{"formula": "orthorhombic Cr₂GeMo", "sg": "#40", "xc": "DFT-r2SCAN", "remark": "metallic, and in good metals electrons carry most of the heat", "Pugh's ratio B/G": 1.29, "longitudinal sound velocity v_L [km s⁻¹]": 5.87, "shear wave velocity [km s⁻¹]": 3.63, "average speed of sound [km s⁻¹]": 4.00, "T_Debye [K]": 499, "minimum lattice thermal conductivity [W/m-K]": 1.3}
{"formula": "orthorhombic CdCu₂Se₄Si", "sg": "#31", "case": "uniaxially strained by +1% along [010]", "xc": "TM", "theoretical smallest direct gap [eV]": 0.574}
{"formula": "tetragonal Al₂CrNi", "sg": "#123", "xc": "DFT-r2SCAN", "mean Bader basin volume V_Bader of Cr [Å3]": 15.3, "mean Bader basin volume V_Bader of Ni [Å3]": 18.3, "mean Bader basin volume V_Bader of Al [Å3]": 9.0}
{"formula": "rhombohedral Ga₂Mg₃O₆", "sg": "#160", "case": "at the lattice parameters of Mg₃In₂O₆", "xc": "GW (G0W0 from HSE06)", "theoretical smallest direct gap [eV]": 3.882}
{"formula": "TiW2Al6", "sg": "C222", "case": "at 6 GPa", "xc": "DFT-r2SCAN", "volume per atom [Å³ per atom]": 15.0}
{"formula": "monoclinic H₂Rb₂Te", "sg": "#15", "case": "(100) plane strained biaxially by +1.6%, remaining dimensions unchanged", "xc": "mBEEF", "energy relative to the unstrained structure [meV per atom]": 1.235, "avg. in-plane stress (+ = tension) [GPa]": 0.417}
{"formula": "tetragonal Co₂Pt", "sg": "#139", "xc": "DFT-r2SCAN", "density of states at the Fermi energy [per eV per atom]": 0.76}
{"formula": "hexagonal BP", "sg": "#187", "xc": "DFT (LDA)", "remark": "without LO-TO splitting", "maximum zone-center phonon frequency (no LO-TO splitting) [cm-1]": 991, "measured": "BP (zinc blende, F-43m): highest zone-centre phonon = 794 cm⁻¹ (300 K, Raman scattering)"}
{"formula": "orthorhombic B₆Nb₂Ta₃", "sg": "#65", "xc": "DFT-r2SCAN", "Ta 5d PDOS per atom integrated over occupied states": 3.9, "normalized first moment of the occupied Ta 5d projected density of states about E_F [eV]": -3.86, "Nb 4d PDOS per atom integrated over occupied states": 4.2, "normalized first moment of the occupied Nb 4d projected density of states about E_F [eV]": -3.54, "B 2p PDOS per atom integrated over occupied states": 2.5, "normalized first moment of the occupied B 2p projected density of states about E_F [eV]": -5.34}
{"formula": "F-43m GaP(110) on Cc Cu2SiSe3(010)", "xc": "r2SCAN+rVV10 with HSE06 band edges", "E_v(GaP) - E_v(Cu₂SiSe₃) [eV]": -0.528, "E_c(GaP) - E_c(Cu₂SiSe₃) [eV]": 0.272}
{"formula": "monoclinic Bi₂Ga₃In₂", "sg": "#12", "xc": "r2SCAN+rVV10", "volume per atom [Å³ per atom]": 24.9}
{"formula": "AgSn", "sg": "Cmcm", "xc": "HISS+SOC", "remark": "doubtful: it relaxed to a cell whose proportions differ from the given one's by over 8%", "volume per atom [Å³ per atom]": 22.0}